{"formula": "Ti2MnBa3O8", "sg": "No. 164", "xc": "r²SCAN+U", "slope of Eg versus pressure [meV/GPa]": -44.5, "calculated volume deformation potential of the band gap aV [eV]": 3.80, "calculated direct-gap volume deformation potential aV [eV]": 2.46, "volume dependence of the magnetic moment, ∂ln m/∂ln V": 0.00, "B [GPa]": 85.4}
{"formula": "BaFeN2", "sg": "Cmce", "xc": "r2SCAN", "slope of Eg versus pressure [meV/GPa]": -7.2, "calculated volume deformation potential of the band gap aV [eV]": 0.63, "calculated direct-gap volume deformation potential aV [eV]": 1.25, "volume dependence of the magnetic moment, ∂ln m/∂ln V": 0.47, "B [GPa]": 87.6}
{"formula": "GaSnF5", "sg": "Immm", "xc": "r2SCAN", "slope of Eg versus pressure [meV/GPa]": -65.9, "calculated volume deformation potential of the band gap aV [eV]": 5.05, "calculated direct-gap volume deformation potential aV [eV]": 2.93, "B [GPa]": 76.7}
{"formula": "cubic calcium fluoride", "expt.": "bulk modulus 86 GPa (from single-crystal elastic constants)", "xc": "r2SCAN", "slope of Eg versus pressure [meV/GPa]": 67.1, "calculated volume deformation potential of the band gap aV [eV]": -6.01, "calculated direct-gap volume deformation potential aV [eV]": -6.19, "B [GPa]": 89.6}
{"formula": "MoZnBa2N4", "sg": "No. 59", "xc": "r2SCAN", "slope of Eg versus pressure [meV/GPa]": 13.5, "calculated volume deformation potential of the band gap aV [eV]": -1.23, "calculated direct-gap volume deformation potential aV [eV]": -1.26, "B [GPa]": 90.8}
{"formula": "C9H5N3S", "sg": "P-1", "xc": "r²SCAN+rVV10", "slope of Eg versus pressure [meV/GPa]": -102, "calculated volume deformation potential of the band gap aV [eV]": 1.20, "calculated direct-gap volume deformation potential aV [eV]": 1.06, "B [GPa]": 11.8}
{"formula": "LiSr3MoO6", "sg": "C2/c", "xc": "r²SCAN+U", "slope of Eg versus pressure [meV/GPa]": -15.8, "calculated volume deformation potential of the band gap aV [eV]": 1.62, "calculated direct-gap volume deformation potential aV [eV]": 1.60, "volume dependence of the magnetic moment, ∂ln m/∂ln V": 0.16, "B [GPa]": 103}
{"formula": "AlRbCs2As2", "sg": "No. 72", "xc": "r²SCAN+rVV10", "slope of Eg versus pressure [meV/GPa]": 196, "calculated volume deformation potential of the band gap aV [eV]": -3.39, "calculated direct-gap volume deformation potential aV [eV]": -3.39, "B [GPa]": 17.3}
{"formula": "chromium(III) fluoride (CrF3)", "sg": "No. 167", "expt.": "bulk modulus 29.2 GPa (high-pressure neutron powder diffraction)", "xc": "r²SCAN+U", "slope of Eg versus pressure [meV/GPa]": 38.0, "calculated volume deformation potential of the band gap aV [eV]": -1.47, "calculated direct-gap volume deformation potential aV [eV]": -1.45, "volume dependence of the magnetic moment, ∂ln m/∂ln V": 0.01, "B [GPa]": 38.8}
{"formula": "RhLi3F6", "sg": "No. 148", "xc": "r2SCAN", "slope of Eg versus pressure [meV/GPa]": 22.2, "calculated volume deformation potential of the band gap aV [eV]": -1.26, "calculated direct-gap volume deformation potential aV [eV]": -0.96, "B [GPa]": 56.6}
{"formula": "ScNiAgF6", "sg": "No. 163", "xc": "r²SCAN+U", "slope of Eg versus pressure [meV/GPa]": -46.4, "calculated volume deformation potential of the band gap aV [eV]": 2.06, "calculated direct-gap volume deformation potential aV [eV]": 1.94, "volume dependence of the magnetic moment, ∂ln m/∂ln V": 0.00, "B [GPa]": 44.4}
{"formula": "PtCoF6", "sg": "No. 148", "xc": "r²SCAN+U", "slope of Eg versus pressure [meV/GPa]": 17.5, "calculated volume deformation potential of the band gap aV [eV]": -0.69, "calculated direct-gap volume deformation potential aV [eV]": -0.25, "volume dependence of the magnetic moment, ∂ln m/∂ln V": -0.01, "B [GPa]": 39.7}
{"formula": "Ag3TeF7", "sg": "No. 36", "xc": "r2SCAN", "slope of Eg versus pressure [meV/GPa]": -69.2, "calculated volume deformation potential of the band gap aV [eV]": 1.73, "B [GPa]": 25.0}
{"formula": "WMnN2", "sg": "No. 57", "xc": "r2SCAN", "slope of Eg versus pressure [meV/GPa]": 7.2, "calculated volume deformation potential of the band gap aV [eV]": -1.91, "calculated direct-gap volume deformation potential aV [eV]": 2.38, "volume dependence of the magnetic moment, ∂ln m/∂ln V": 0.39, "B [GPa]": 267}
{"formula": "Co3Se4O10Cl2", "sg": "No. 12", "xc": "r²SCAN+U", "slope of Eg versus pressure [meV/GPa]": -38.9, "calculated volume deformation potential of the band gap aV [eV]": 1.58, "calculated direct-gap volume deformation potential aV [eV]": 0.65, "volume dependence of the magnetic moment, ∂ln m/∂ln V": 0.03, "B [GPa]": 40.6}
{"formula": "MnFe3Sb2P6O24", "sg": "No. 1", "xc": "r²SCAN+U", "slope of Eg versus pressure [meV/GPa]": 37.7, "calculated volume deformation potential of the band gap aV [eV]": -1.85, "calculated direct-gap volume deformation potential aV [eV]": -1.63, "volume dependence of the magnetic moment, ∂ln m/∂ln V": 0.01, "B [GPa]": 49.2}